Simulation summary

crystal & symmetry & case & experiment & theory & remark & result \\
\hline
yttrium(III) selenide(001) & Fddd & 18.1 Å thick & - & HISS & - & calculated band gap 2.69 eV \\
ZnAg2SiO4 & Pc & - & - & r2SCAN & signs depend on the cell's orientation & Pockels coefficient (r11) 5.80 pm/V; Pockels coefficient (r31) -2.55 pm/V; Pockels coefficient (r53) -1.83 pm/V; Pockels coefficient (r33) -0.58 pm/V; Pockels coefficient (r23) -0.51 pm/V; Pockels coefficient (r13) -0.49 pm/V \\
Li2MnNpCl8 & P2/m & - & - & r2SCAN+U+rVV10 & - & distance to the next valence band of its spin 0.16 eV \\
delta-molybdenum mononitride & P6_3mc & - & shear modulus 190 GPa (ultrasonic sound velocities) & PBEsol & - & isotropic shear modulus 232 GPa; isotropic Young's modulus 575 GPa; isotropic Poisson's ratio 0.239; elastic constant C11 582 GPa; elastic constant C12 207 GPa; elastic constant C13 242 GPa \\
AlNi6Nb & P4/mmm & - & - & r2SCAN & - & unscreened plasma energy of free electrons 2.27 eV; least unscreened plasma energy over polarisations 2.03 eV; lowest plasmon 16.56 eV; plasmonic quality −ε1/ε2 at 633 nm 0.26; sunlight absorbed by an opaque piece 36 %; daylight through a 10 nm film 15 % \\
Pt7Al2Sn & I4/mmm & - & - & r2SCAN & - & interband ε2 (3 eV) 13; interband ε2 (5 eV) 5.9 \\
gallium germanium telluride & R-3m & - & - & r2SCAN with spin–orbit coupling & The undoped crystal's own electrons and holes change the coefficient by 10 μV/K or more up to 10¹⁸ per cm³ at 600 K and up to 10¹⁹ at 900 K, and the second set's often at heavier doping and lower temperature too. Those values, of which some even have their sign reversed, hang on the gap, and on giving electrons and holes the same relaxation time. r2SCAN usually makes a gap too narrow. HSE06 gives these bands a gap of 0.80 eV & undoped Seebeck coefficient (a, 300 K) -551 μV/K; undoped Seebeck coefficient (a, 600 K) -374 μV/K; undoped Seebeck coefficient (a, 900 K) -302 μV/K; undoped Seebeck coefficient (c, 300 K) 390 μV/K; undoped Seebeck coefficient (c, 600 K) 185 μV/K; undoped Seebeck coefficient (c, 900 K) 118 μV/K \\
C16H20Cl2N4O4 & C2 & - & - & r2SCAN+rVV10 & - & mean electron effective mass 3.90 m_e \\